DFT results

r²SCAN gives a chemically disordered alloy of FeNi0.25Pd0.75 [P4/mmm] a volume of 13 Å³ per atom.
r²SCAN predicts that Nd2Cd6S9 [P-31m] has a volume of 26 Å³ per atom.
r2SCAN+rVV10 gives Tl2HfSeS2 [P21/m] a volume of 26 Å³ per atom.
r2SCAN+rVV10 gives C5H18Cl3N5O3RuS [P2_1] a volume of 10 Å³ per atom. Measurements on it find a volume of 10.47 Å³/atom (100 K, diffraction).
PBEsol gives CdScAsS [R3m] a volume of 26 Å³ per atom.
r2SCAN+rVV10 gives LaBiSbO6 [P2_1/c] a volume of 14 Å³ per atom.
HSE06 gives Na2AlH5 [P4/mmm] (biaxially strained by +2.4% in the (110) plane) a volume of 12 Å³ per atom.
r2SCAN+rVV10 predicts that Fr4AuI3 [Cmmm] has a volume of 57 Å³ per atom.